## ThGa2 (I41/amd, 12 atoms per cell, diffraction)
Measured results
volume of the conventional unit cell: 263.4 Å³, or 21.95 Å³ per atom

## H3C5BrO2 (P21/c, Z = 4, 173 K, diffraction)
Measured results
volume of the conventional unit cell: 551.5 Å³, or 12.53 Å³ per atom

## GdN (B1, Fm-3m, 8 atoms per cell)
Measured results
volume of the conventional unit cell: 124.1 Å³, or 15.51 Å³ per atom

## SrO (Fm-3m, 8 atoms per cell, diffraction)
Measured results
volume of the conventional unit cell: 133 Å³, or 16.62 Å³ per atom

## Cs2PtCl6 (cubic, Fm-3m, Z = 4)
Measured results
volume of the conventional unit cell: 1066 Å³, or 29.61 Å³ per atom

## K2Mo6Te6 (P63/m, 14 atoms per cell)
Measured results
volume of the conventional unit cell: 367.1 Å³, or 26.22 Å³ per atom

## CdCr2Se4 (Fd-3m, Z = 8, single crystal, single-crystal X-ray diffraction)
Measured results
volume of the conventional unit cell: 1236 Å³, or 22.08 Å³ per atom

## MnV (Pm-3m, Z = 1, powder, X-ray Debye-Scherrer)
Measured results
volume of the conventional unit cell: 24.49 Å³, or 12.25 Å³ per atom

## Cs3MnF7 (K3SiF7 type, P4/mbm, 22 atoms per cell)
Measured results
volume of the conventional unit cell: 436.6 Å³, or 19.84 Å³ per atom

## LaS (rocksalt, Fm-3m, Z = 4, powder XRD)
Measured results
volume of the conventional unit cell: 200.9 Å³, or 25.12 Å³ per atom

## GeSb6Te10 (R-3m, hexagonal axes, 51 atoms per cell, powder, X-ray diffraction)
Measured results
volume of the conventional unit cell: 1606 Å³, or 31.48 Å³ per atom

## La2Au2Cd (tetragonal Mo2FeB2 type, P4/mbm, Z = 2, powder, X-ray diffraction)
Measured results
volume of the conventional unit cell: 262.1 Å³, or 26.21 Å³ per atom

## SrAs2O6 (PbSb2O6 type, P-31m, Z = 1)
Measured results
volume of the conventional unit cell: 110.2 Å³, or 12.25 Å³ per atom

## UB4 (P4/mbm, Z = 4, diffraction)
Measured results
volume of the conventional unit cell: 199.4 Å³, or 9.97 Å³ per atom

## TlF (P4/nmm, Z = 2, diffraction)
Measured results
volume of the conventional unit cell: 87.62 Å³, or 21.90 Å³ per atom

## BC9N2Br2Cl5F2 (P-1, 42 atoms per cell, 90 K, diffraction)
Measured results
volume of the conventional unit cell: 698.2 Å³, or 16.62 Å³ per atom

## Nb4N5 (I4/m, Z = 2, powder)
Measured results
volume of the conventional unit cell: 200.5 Å³, or 11.14 Å³ per atom

## LaOF (γ (tetragonal), P4/nmm, Z = 2, 948 K, powder X-ray diffraction)
Measured results
volume of the conventional unit cell: 99.99 Å³, or 16.66 Å³ per atom

## LuN (Fm-3m, Z = 4)
Measured results
volume of the conventional unit cell: 107.9 Å³, or 13.48 Å³ per atom

## SbSBr (Pnma, 12 atoms per cell, diffraction)
Measured results
volume of the conventional unit cell: 312.1 Å³, or 26.01 Å³ per atom

## Gd4Zn5Ge6 (Cmc21, 60 atoms per cell, diffraction)
Measured results
volume of the conventional unit cell: 1223 Å³, or 20.38 Å³ per atom

## BiCoO3 (tetragonal perovskite, P4mm, Z = 1, 300 K)
Measured results
volume of the conventional unit cell: 65.7 Å³, or 13.14 Å³ per atom

## MnFe2O4 (Fd-3m, Z = 8, diffraction)
Measured results
volume of the conventional unit cell: 613.8 Å³, or 10.96 Å³ per atom

## CoCO3 (R-3c, hexagonal axes, Z = 6, diffraction)
Measured results
volume of the conventional unit cell: 281.6 Å³, or 9.39 Å³ per atom